DFT results

HSE06 run on cubic PuScCs2Br6 (Fm-3m) finished: calculated minimum direct band gap = 1.27 eV
LDA run on Ga6AlAs4Sb3 (P1), Sn substituting for As (site 2 of 4), 1 in 8 (remark: doubtful: it includes the strain energy of another functional's geometry) finished: substitution energy = 1.12 eV
r2SCAN run on trigonal Ga6Hf10C (P-31m) finished: DOS at E_F = 0.63 per eV per atom
r2SCAN+rVV10 run on Fm-3m Al(111) on I4/mmm Na2HgO2(001) (remark: this method failed a lab check: work of separation) finished: work of separation = 1.88 J m⁻²
r2SCAN run on monoclinic W2AgErO8 (C2/m) finished: specific heat at constant volume at 298 K = 0.294 kJ/(kg K)
r2SCAN+rVV10 shifted to the HSE06 gap run on tetragonal TcCs2I2Br4 (I4/mmm) finished: calculated absorption onset energy minus bandgap = 0.20 eV, threshold energy for direct absorption of 10 per micrometer = 2.65 eV, optical absorption coefficient for vertical transitions at a wavelength of 589 nm = 0.00 per μm, maximum theoretical PV efficiency for a 0.5-micrometer-thick absorber (direct absorption only) = 11.6 %
AMSET without the carriers' screening of phonons (r2SCAN's bands fitted to HSE06's, with spin-orbit coupling) run on CuHgZnInTe4 (I-4), temperature: 900, bands: hse06, carriers: holes, doping: 19 finished: AMSET thermopower at 900 K for 10¹⁹ cm⁻³ hole doping = 405 μV/K, p-type PF_max (AMSET, 900 K) = 19.1 μW/(cm K²), p-type PF_max (AMSET, best axis, 900 K) = 19.5 μW/(cm K²), p-type power factor anisotropy at 900 K (AMSET, best-axis peak over worst-axis value at the same doping) = 1.0, maximum p-type thermoelectric figure of merit at 900 K (assumed κ_L) = 0.98
r2SCAN run on V6NiGa (Pm-3) finished: magnetic moment at the V site = 0.32 μB, magnetic moment at the Ni site = 0.30 μB
Boltzmann equation in r2SCAN run on orthorhombic AlZn2O2N (Cmc21) finished: relative coherence contribution to the lattice thermal conductivity at 300 K (BTE, r2SCAN) = 1.00 %, ratio of maximum to minimum directional lattice thermal conductivity at 300 K from the Boltzmann transport equation with the r2SCAN functional = 1.13, smallest eigenvalue of the κ_L tensor at 300 K (r2SCAN-BTE) = 23.56 W m⁻¹ K⁻¹, ⟨Γ/ω⟩ (phonon BTE, r2SCAN, 300 K) = 1.00 %, average lattice thermal conductivity at 300 K from the Boltzmann transport equation with r2SCAN = 25.50 W m⁻¹ K⁻¹, r2SCAN orientationally averaged lattice thermal conductivity κ_lat for 20 nm grains at 300 K = 4.63 W m⁻¹ K⁻¹
r2SCAN run on orthorhombic WSnO5 (Amm2) finished: heat of formation = -1.94 eV per atom
r2SCAN run on MgHf4Ir5 (P4/mmm) finished: interband ε_2 at 0.5 eV = 52, interband ε_2 at 0.75 eV = 24, interband ε_2 at 1 eV = 28, interband ε_2 at 1.25 eV = 22, interband ε_2 at 1.5 eV = 19, interband ε_2 at 2 eV = 13
r2SCAN run on hexagonal Cd2Th (P6/mmm) finished: ρλ along the worst axis = 23.6 ×10⁻¹⁶ Ω m²
r2SCAN+U run on monoclinic MoUNa2O6 (P21/c) finished: electron effective mass at 2° from the normal to the ab plane = 1.2 m₀, m_e* at 2° from a = 3.4 m₀, electron effective mass along the b axis = 3.6 m₀
r2SCAN+rVV10 run on orthorhombic SnCuYTe3 (Cmcm) finished: electric field gradient (EFG) V_zz at tin nuclei = -4.77 ×10²¹ V/m², η_Q(Sn) = 0.49
HSE06 + spin-orbit coupling run on triclinic MoLi4O5 (P-1), holes in the valence band finished: (S²σ/τ)_max at T = 300 K = 19 ×10¹⁰ W/(m K² s), (S²σ/τ)_max at T = 600 K = 24 ×10¹⁰ W/(m K² s), (S²σ/τ)_max at T = 900 K = 24 ×10¹⁰ W/(m K² s)
r2SCAN run on monoclinic OsCs5O6 (C2/m) finished: electron occupation of the 5p subshell per cesium atom = 5.9, barycentre of the filled part of the Cs 5p band referenced to the valence band edge E_v = -9.60 eV, electron occupation of the 5d subshell per osmium atom = 4.9, barycentre of the filled part of the Os 5d band referenced to the valence band edge E_v = -6.05 eV, electron occupation of the 2p subshell per oxygen atom = 5.0, barycentre of the filled part of the O 2p band referenced to the valence band edge E_v = -3.32 eV
r2SCAN run on monoclinic Zn2CuK3F9 (C2/m) finished: d_NN(Cu–F) = 1.89 Å, d_NN(Zn–F) = 2.00 Å, d_NN(K–F) = 2.80 Å
r2SCAN+rVV10 run on triclinic AuS2Cl2 (P-1) finished: electron occupation of the 5d subshell per gold atom = 9.2, barycentre of the filled part of the Au 5d band referenced to the valence band edge E_v = -4.07 eV, electron occupation of the 3p subshell per sulfur atom = 4.1, electron occupation of the 3p subshell per chlorine atom = 5.4, barycentre of the filled part of the Cl 3p band referenced to the valence band edge E_v = -2.85 eV
r2SCAN run on Ca2MgAgN (P4/mmm) finished: bare plasma frequency ω_pl = 3.87 eV, square root of the mean-square Fermi velocity = 5.27 ×10⁵ m/s, resistivity–mean free path product (ρλ) = 19.2 ×10⁻¹⁶ Ω m², smallest principal plasma frequency = 3.21 eV, plasma frequency along the direction where it is highest = 4.16 eV, ρ_0λ along the best axis = 16.7 ×10⁻¹⁶ Ω m²
vdW-DF-cx run on orthorhombic Ir3Ru (Pmmm) finished: electronic DOS in a window of about ±0.2 eV centered on the Fermi energy = 0.955 states/eV per atom, mean Fermi velocity ⟨v_F⟩ = 5.388 10⁵ m/s, total energy with respect to the I4/mmm structure = 7.45 meV atom⁻¹
HSE06 + spin-orbit coupling run on MgS/ZnS0.3125Se0.4375Te0.25 on GaAs(110) finished: conduction band offset E_c(ZnS0.3125Se0.4375Te0.25) − E_c(MgS) = -0.581 eV, valence band offset E_v(MgS) − E_v(ZnS0.3125Se0.4375Te0.25) = -1.920 eV, calculated E_g(MgS) = 4.532 eV, calculated E_g(ZnS0.3125Se0.4375Te0.25) = 2.031 eV
r2SCAN run on monoclinic InRbS2 (C2/c) finished: volume = 30.2 Å³ per atom; vs measured: volume = 29.33 Å³/atom (diffraction)
HSE06+D3 run on 2H-WSe2, strained +4.5% in shear between [1-100] and [11-20] (remark: without LO-TO splitting) finished: highest Γ-point phonon frequency = 323 cm^-1; vs measured: unstrained WSe2 (P63/mmc): highest zone-centre phonon = 310 cm⁻¹ (resonant Raman scattering)
Boltzmann equation in the hybrid HSE06 run on triclinic V2Ca2O7 (P-1), temperature: 300 finished: average lattice thermal conductivity at 300 K (HSE06) = 1.15 W m⁻¹ K⁻¹, smallest principal value of the HSE06 BTE lattice thermal conductivity tensor at 300 K = 1.03 W m⁻¹ K⁻¹, κ_ph anisotropy ratio (max/min, 300 K, HSE06-BTE) = 1.27, avg. phonon linewidth/frequency (300 K, BTE, HSE06) = 4.90 %, coherence fraction κ_C/κ_L at 300 K (HSE06, BTE) = 50.33 %
r2SCAN + spin-orbit coupling run on orthorhombic Rh2SrB2 (Fddd) (remark: The undoped crystal's own electrons and holes change the coefficient by 10 μV/K or more up to 10²¹ per cm³ at 300 K, up to 10²¹ at 600 K and up to 10²¹ at 900 K, and the second set's often at heavier doping and lower temperature too. Those values hang on the overlap, and on giving electrons and holes the same relaxation time. r2SCAN can close a real gap. HSE06 gives these bands no gap) finished: intrinsic electrical conductivity divided by the relaxation time at 300 K = 100 ×10¹⁸ per Ω m s, intrinsic electrical conductivity divided by the relaxation time at 600 K = 110 ×10¹⁸ per Ω m s, intrinsic electrical conductivity divided by the relaxation time at 900 K = 110 ×10¹⁸ per Ω m s
r2SCAN run on tetragonal PtLi2P2 (P4/mbm) finished: unscreened plasma energy of the conduction electrons = 3.82 eV, minimum Drude plasma frequency over polarization directions = 2.70 eV, lowest plasmon excitation energy = 18.69 eV, opaque-surface solar absorptance α_sol = 67 %, daylight transmission at 10 nm thickness = 64 %, spectral width of the hyperbolic regime = 0.00 eV
RPBE, Reuss's bound, as under hydrostatic pressure run on CrPdO2 delafossite finished: bulk modulus B = 145 GPa
HSE06 run on cubic Cu6DyNaO8 (Pm-3) finished: maximum phonon frequency ω_max at Γ (HSE06, no NAC) = 603 cm^-1, integrated molar absorption coefficient of the strongest IR line at the HSE06 level = 3779 km/mol per formula unit, volume-normalised total infrared band strength at the HSE06 level = 44.65 km/mol per Å³, strongest IR line intensity normalized to the sum of all IR intensities, calculated with HSE06 = 50 %
r2SCAN run on monoclinic Zn8Au3 (C2/m) finished: avg. Bader vol. (Au) = 20.7 Å3, avg. Bader vol. (Zn) = 12.6 Å3
r2SCAN+U run on Pr4V5Si4O22 (P-1) finished: electron DOS effective mass = 2.2 m₀, effective density of states in the conduction band at 300 K = 8.3e+19 cm^-3, energy distance to the next-lowest conduction band with the same spin orientation = 0.21 eV, energy separation to the opposite-spin conduction band minimum = 0.75 eV, effective mass of a hole (m*_h) = 2.7 m₀, density-of-states mass m_d* for holes = 4.3 m₀
HSE06 run on orthorhombic NbK3O2S2 (Fmm2) finished: calculated VBM–CBM gap = 4.06 eV
r2SCAN run on tetragonal Ga3CuLa (I4mm) finished: average La vibrational frequency ω_av = 107 cm^-1, average Cu vibrational frequency ω_av = 159 cm^-1, average Ga vibrational frequency ω_av = 143 cm^-1